Computed values

Zr2Ni (space group I4/mcm) / PBEsol / density of states within about 0.2 eV of the Fermi energy: 1.027 states/eV per atom / direction-averaged ω$_{p}$: 3.448 eV / intraband plasma frequency ω$_{p}$ (E ∥ ab): 3.569 eV / ω$_{p}$ ∥ c: 3.191 eV / orientationally averaged ρλ figure of merit: 11.69 10⁻¹⁶ Ω m² / (ρλ)_ab: 11.18 10⁻¹⁶ Ω m²
tetragonal HfZrC$_{2}$ (space group P4/mmm, No. 123), lattice fixed to that of ZrTaC$_{2}$ / LDA / density of states within about 0.2 eV of the Fermi energy: 0.136 states/eV per atom
B11 AuTi / PBE / density of states within about 0.2 eV of the Fermi energy: 0.546 states/eV per atom / average v$_{F}$: 4.110 10⁵ m/s
tetragonal tin monoarsenide (space group I4mm, No. 107), lattice fixed to that of SnP / PBE / density of states within about 0.2 eV of the Fermi energy: 0.240 states/eV per atom / average v$_{F}$: 14.39 10⁵ m/s / direction-averaged ω$_{p}$: 7.569 eV / intraband plasma frequency ω$_{p}$ (E ∥ ab): 8.947 eV / ω$_{p}$ ∥ c: 3.429 eV / orientationally averaged ρλ figure of merit: 12.51 10⁻¹⁶ Ω m²
tetragonal Ru$_{2}$YSi$_{2}$ (space group I4/mmm, No. 139) / LAK / density of states within about 0.2 eV of the Fermi energy: 0.461 states/eV per atom
MAX-phase AlTi$_{2}$N / PBEsol / density of states within about 0.2 eV of the Fermi energy: 0.461 states/eV per atom
cubic ReO3 (space group Pm-3m), -2% biaxial strain in the (111) plane / AM05 (remark: doubtful) / density of states within about 0.2 eV of the Fermi energy: 0.209 states/eV per atom
tetragonal CuAu (space group P4/mmm, No. 123), lattice fixed to that of NiCu / PBEsol / density of states within about 0.2 eV of the Fermi energy: 0.199 states/eV per atom / average v$_{F}$: 12.89 10⁵ m/s / direction-averaged ω$_{p}$: 9.101 eV / intraband plasma frequency ω$_{p}$ (E ∥ ab): 8.654 eV / ω$_{p}$ ∥ c: 9.936 eV / orientationally averaged ρλ figure of merit: 7.830 10⁻¹⁶ Ω m²
cubic NbZr$_{3}$N$_{4}$ (space group Pm$\bar{3}$m, No. 221), lattice fixed to that of Ti$_{3}$NbN$_{4}$ / PBEsol / density of states within about 0.2 eV of the Fermi energy: 0.319 states/eV per atom
CsCl-type ZrRu / LDA / density of states within about 0.2 eV of the Fermi energy: 0.322 states/eV per atom / average v$_{F}$: 6.670 10⁵ m/s
fluorite-type Sn$_{2}$Pt, +3% uniaxial strain parallel to [111] / r²SCAN / density of states within about 0.2 eV of the Fermi energy: 0.324 states/eV per atom / average v$_{F}$: 9.024 10⁵ m/s / direction-averaged ω$_{p}$: 5.888 eV / intraband plasma frequency ω$_{p}$ (E ∥ ab): 5.855 eV / ω$_{p}$ ∥ c: 5.954 eV / orientationally averaged ρλ figure of merit: 14.37 10⁻¹⁶ Ω m²
cubic AgY (space group Pm$\bar{3}$m, No. 221) / PBEsol / density of states within about 0.2 eV of the Fermi energy: 0.650 states/eV per atom / average v$_{F}$: 5.443 10⁵ m/s / polycrystalline shear modulus in the Voigt-Reuss-Hill approximation: 32.57 GPa / Hill Young's modulus E$_{H}$: 85.35 GPa / C11: 108.9 GPa / C12: 58.08 GPa; vs experiment: C11 102.4 GPa (300 K, experiment quoted from Morris et al. 2004), C12 54 GPa (300 K, experiment quoted from Morris et al. 2004)